Computed values

DFT-LDA gives Ti4BaO6 (P4/mmm, No. 123) a density of states within about 0.4 eV of the Fermi level of 0.445 states/eV per atom.
r2SCAN meta-GGA gives Hf3NbZn8 (P3m1) a volume of 15.8 Å³/atom.
r2SCAN+rVV10 gives C10H10Cl6OZr (P-1) a nearest neighbours (H–C) of 1.08 Å, a nearest neighbours (C–O) of 1.25 Å, a nearest neighbours (C–C) of 1.38 Å, a nearest neighbours (C–Cl) of 1.77 Å, a nearest neighbours (Zr–O) of 2.09 Å and a nearest neighbours (Zr–Cl) of 2.37 Å.
r2SCAN+rVV10 predicts that C14H11ErN2O11 (P-1, No. 2) has a bulk modulus of 30 GPa.
r2SCAN meta-GGA predicts that La2Mg6Si3 (P-62m) (remark: metallic, and in good metals electrons carry most of the heat) has a bulk over shear modulus of 1.31, a longitudinal sound speed of 5.91 km/s, a transverse sound speed of 3.64 km/s, a mean sound speed of 4.01 km/s, a Debye temperature of 419 K and a minimum lattice thermal conductivity of 0.90 W/(m K).
r2SCAN meta-GGA gives Al2Pd3Sr (P6/mmm, No. 191) an absorption of a small sphere in water (400 to 700 nm) of 27 μm²/μm³ and an absorption of a small sphere in water (700 to 1350 nm) of 4.1 μm²/μm³.
r2SCAN meta-GGA gives BiLaCa2Ge2O9 (P2_1/c, No. 14) a volume of 15.2 Å³/atom.
HSE06 hybrid DFT gives PbHfMg2 (P4/mmm, No. 123) (sheared by +2.25% between the [100] and [001] axes) a density of states within about 0.2 eV of the Fermi level of 0.353 states/eV per atom, a mean Fermi velocity of 7.242 10⁵ m/s, an energy relative to the unstrained cell of 1.744 meV/atom and a shear stress of 1.115 GPa.
r2SCAN meta-GGA gives shirokshinite (K0.5Na0.5MgSi2O5F) a net moment of 0.00 μB/atom.
PBE0 predicts that ordered Zr0.5Ti0.5O2 (Pmmm, No. 47) (+2.4% strain along the [010] axis, no transverse cell relaxation) has a calculated smallest direct gap of 4.147 eV. In experiments on unstrained Zr0.5Ti0.5O2 (alloy, Pbcn), the band gap is 3.65 eV (diffuse reflectance at room temperature).
HSE06+SOC gives the AlAs1−xSbx (x = 0.125)–Ge heterointerface, pseudomorphic on Ge(110) a hole barrier from the first layer into the second of -0.951 eV, a calculated first layer's gap of 1.596 eV and a calculated second layer's gap of 0.716 eV.
vdW-DF2 gives C4OS5 (Pc, No. 7) (at 2 GPa) a calculated smallest direct gap of 1.529 eV.
r2SCAN+rVV10 gives Hf0.53Al0.47O1.28N0.32 glass (remark: a learned potential made the glass) a Cahill-Pohl minimum thermal conductivity at 300 K of 1.1 W/(m K), a Cahill-Pohl minimum thermal conductivity at high temperature of 1.2 W/(m K), a longitudinal speed of sound of 5.55 km/s and a transverse speed of sound of 2.94 km/s.
r2SCAN+U predicts that VMgP4O12 (C2/c, No. 15) has a hole mass (along c) of 7.2 m_e and a hole mass (along b) of 11 m_e.
r2SCAN meta-GGA gives TmSbO4 (P-1, No. 2) (remark: 4f moments left out) a net moment of 0.00 μB/atom.
r2SCAN meta-GGA predicts that Zr(SO4)2 (Pnma) has an electron mass (along b) of 0.72 m_e, an electron mass (along c) of 5.1 m_e and an electron mass (along a) of 30 m_e.